First-principles data

Formula  Space group  Case  Theory  Calculated band-gap energy [eV]  lab value
SnTaZrTe6  No. 156  -  HSE06+D3(BJ)  0.0  -
InTlSr2Cl6  No. 146  -  DSH  6.0  -
TaRhSn  F-43m  -  HSE06  1.6  -
Ta3NpBa4O12  No. 229  -  HSE06  0.0  -
Ir6Sr5O18  No. 204  -  HSE06  0.0  -
Ba2CoKN  P4/mmm  -  LDA  0.0  -
CsBBr4  No. 63  -  HSE06  5.9  -
CaCd3Ru2Zn6  R3m  -  vdW-DF-cx  0.0  -
tetragonal silicon(IV) sulfide  -  -  PBEsol  2.9  -
ordered Mg0.8Hg0.2S  No. 160  -  G0W0 with spin-orbit coupling  2.7  -
MnCuNaSe2  No. 156  -  vdW-DF-C09  0.6  -
NiAs-type baria  -  (10-10) in-plane biaxial strain of -3%, no out-of-plane cell relaxation  DD-PBE0  4.2  unstrained BaO (rocksalt, Fm-3m): band gap = 4.0 eV
Mg2SiS4  P-3m1  -2% uniaxial strain along [11-20]  HSE06  3.4  -
CuLiNa4F8  No. 65  -  HSE06  4.1  -
Pb2SrTe3  No. 164  -  HSE12  1.9  -
Zn2Be2STe3  No. 25  under 0.5 GPa pressure  r²SCAN  2.0  -
CrRh2Au  P4/mmm  -  r²SCAN  0.0  -
Pa2Li3NaTe6  No. 12  -  HSE06  1.5  -
Mo2Ta3Nb4  No. 164  -  HSE06  0.0  -
BiNbO4  P2/c  -  evGW0@r2SCAN  3.4  BiNbO4 (phase not stated): band gap = 2.6 eV
Pt2Cu5  C2/c  -  r²SCAN  0.0  -
HgTlKS2  No. 13  -  HSE06  2.1  -
Cs3Sr2F7  I4/mmm  -  HSE06  7.9  -
Al4FeTi3  No. 123  keeping the Mn3FeAl4 lattice  TASK  0.0  -
scandium orthoniobate  No. 88  -  BLYP  3.4  ScNbO4 (monoclinic wolframite-type, P2/c): band gap = 4.8 eV (powder, UV-vis diffuse reflectance)
La2HfN2Se2  I4/mmm  -  HSE06  1.8  -
IrSr2Ge2  No. 12  -  r²SCAN  0.0  -
SrB2Se4  No. 66  keeping the SrB2S4 lattice  PBEsol  1.2  -
C12H17OP  P21  -  HSE06  5.0  -
MoTe  No. 198  -  r2SCANh  0.8  -
Zr2ScMnS6  No. 146  -  HSE06  0.0  -
Rh6CaGe3Sb  No. 187  -  r²SCAN  0.0  -